Calculated properties

| Crystal | Symmetry | Functional | Estimated Stokes shift of Ce³⁺ [eV] | Estimated width of each of Ce³⁺'s two emission bands at 300 K [meV] |
|---|---|---|---|---|
| BaTe₄O₉ | C2/c, No. 15 | an estimate of Ce³⁺'s light (PBEsol ΔSCF and a learned potential's force constants) | 0.70 | 346 |